compound & space group & system & functional & remark & result & measured \\
\hline
cubic SrTiO3 & - & +3% shear strain between [001] and [110] & OFR2 & - & CBM effective mass 0.57 m₀ & SrTiO3 (Pm-3m): electron mass = 1.5 mₑ (a cyclotron mass, at a low temperature, by quantum oscillations, on electron-doped single crystals) \\
Mg2HgZnSe4 (magnesium mercury zinc selenide) & I-42m & - & r2SCAN & - & powder d_eff 18.1 pm/V; largest second-harmonic generation d coefficient for all-parallel polarisations 24.7 pm/V; Miller's delta 0.151 pm/V & - \\
Ba-Sr-Mg compound Ba3SrMg & C2/m & - & r2SCAN & - & η of the EFG at Sr 0.23; η of the EFG at Mg 0.17 & - \\
Hf2TaNbC4 (hafnium tantalum niobium carbide) & P2/m & - & r2SCAN & metallic, and in good metals electrons carry most of the heat & Wiedemann–Franz estimate of κe at T = 300 K 37 W/mK; K/μ 1.34; speed of sound (longitudinal) 6.91 km/s; speed of sound (transverse waves) 4.23 km/s; average sound velocity 4.67 km/s; θ_Debye 611 K; minimum phonon thermal conductivity 1.7 W/mK & - \\
BaBe2N2 & I4/mcm & at 600 K & r2SCAN & - & phonon frequency below which 50% of the heat is carried 313 cm-1; phonon frequency below which 90% of the heat is carried 547 cm-1 & - \\
CsBa2MoF8 & P2/m & - & r2SCAN+U & - & c-axis hole effective mass 22 m₀ & - \\
MoSTe on MoSe2 & - & - & r2SCAN+rVV10 with HSE06 band edges & - & conduction band offset Ec(MoSTe) − Ec(MoSe2) 0.483 eV & - \\
LaAu4Al8Si (lanthanum gold aluminum silicide) & P4mm & - & r2SCAN & - & density of states at the Fermi level 0.27 per eV per atom & - \\
MnSn2F6 (manganese tin fluoride) & C2/c & - & r2SCAN+U+rVV10 & - & main component Vzz of the EFG tensor at Mn -3.36 ×10²¹ V/m²; η of the EFG at Mn 0.48; magnitude of the Mn quadrupole coupling constant 26.8 MHz; highest Mn NQR frequency 7.72 MHz; main component Vzz of the EFG tensor at Sn -15.7 ×10²¹ V/m²; η of the EFG at Sn 0.57 & - \\
CaZn & Pm-3m & - & vdW-DF-cx & - & N(E) within ~0.2 eV of EF 0.610 states/eV per atom; mean magnitude of the group velocity on the Fermi surface 6.555 10⁵ m/s; Hill shear modulus 20.59 GPa; E_VRH 54.35 GPa; single-crystal elastic constant C11 61.89 GPa; single-crystal elastic constant C12 44.54 GPa & - \\
Ba3FeSn2O9 (barium iron tin oxide) & P-3m1 & - & r2SCAN & - & lattice parameter along the a axis 5.760 Å; lattice parameter c 7.068 Å; ρ 6.943 g/cm³; average nearest-neighbor distance 2.177 Å; smallest first-neighbour distance of oxygen 1.974 Å; maximum first-shell bond length around oxygen 2.086 Å & - \\
Ca2AlRuO6 (calcium aluminum ruthenium oxide) & P4/mmm & - & r2SCAN & - & magnitude of the Al quadrupole coupling constant 4.36 MHz; highest Al NQR frequency 1.31 MHz; main component Vzz of the EFG tensor at Ru 6.35 ×10²¹ V/m²; η of the EFG at Ru 0.00; magnitude of the Ru quadrupole coupling constant 70.7 MHz; highest Ru NQR frequency 21.2 MHz & - \\
Y3Ru3Ge2Si & P-62m & - & r2SCAN & - & plasma frequency ωp 3.01 eV; vF,rms 4.85 ×10⁵ m/s; interconnect figure of merit ρλ 27.2 ×10⁻¹⁶ Ω m²; minimum plasma energy ħω_p 1.00 eV; maximum plasma frequency 5.02 eV; resistivity–mean free path product along the best axis 9.94 ×10⁻¹⁶ Ω m² & - \\
α-tetrathiafulvalene (C6H4S4) & P21/c & - & evGW@r2SCAN & - & calculated bandgap energy 3.63 eV & - \\
La-Cu-Ga-Al compound La2Cu4Ga3Al & P-4m2 & - & r2SCAN & - & hyperbolic bandwidth 0.00 eV; average imaginary part of the interband relative permittivity (800–2500 nm) 33 & - \\
Pd-Au-Sn compound PdAu3Sn4 & P2/c & - & r2SCAN & - & per-atom electron population of the occupied Pd(4d) states 9.3; palladium 4d band centre (filled states only, Fermi level at zero) -3.28 eV; per-atom electron population of the occupied Au(5d) states 9.6; gold 5d band centre (filled states only, Fermi level at zero) -5.01 eV; per-atom electron population of the occupied Sn(5s) states 1.7; tin 5s band centre (filled states only, Fermi level at zero) -7.08 eV & - \\
Ba3In4O9 (barium indium oxide) & R32 & - & r2SCAN & - & powder d_eff 0.29 pm/V; largest second-harmonic generation d coefficient for all-parallel polarisations 0.42 pm/V; Miller's delta 0.008 pm/V & - \\
RbLiBeI4 & P21/m & - & r2SCAN+rVV10 & - & average volume of rubidium atoms by Bader partitioning 30.4 Å^3; average volume of lithium atoms by Bader partitioning 4.5 Å^3; average volume of beryllium atoms by Bader partitioning 2.7 Å^3; average volume of iodine atoms by Bader partitioning 52.9 Å^3 & - \\
NiAu2Si & I4/mmm & - & r2SCAN+rVV10 & - & N(E) within ~0.2 eV of EF 0.504 states/eV per atom; mean magnitude of the group velocity on the Fermi surface 6.126 10⁵ m/s & - \\
Sr4Mn2NCl9 & P-42_1m & - & r2SCAN+U+rVV10 & - & formation energy from the elements -2.32 eV per atom & - \\
hexagonal CaAgAs(0001) covered by monoclinic CoGe(110) & - & - & r2SCAN+rVV10 & - & minimum interfacial distance 2.32 Å; interface dipole 2.19 eV & - \\
NiAl(110)/TiSi(210) & - & - & r2SCAN+rVV10 & - & W_sep 3.00 J/m^2; work of adhesion Wad (at most 2γ_metal) 3.00 J/m^2; contact angle 60 degrees; metal–substrate distance 1.74 Å & - \\
CaIrPtGe2 (calcium iridium platinum germanide) & P4/nmm & - & r2SCAN & - & hyperbolic bandwidth 0.00 eV; average imaginary part of the interband relative permittivity (800–2500 nm) 32 & - \\
Rb2LaAcSe4 (rubidium lanthanum actinium selenide) & P2/m & - & r2SCAN+rVV10 & - & a-axis hole effective mass 1.0 m₀; b-axis hole effective mass 1.0 m₀; hole effective mass mh* normal to the (001) plane 3.5 m₀ & - \\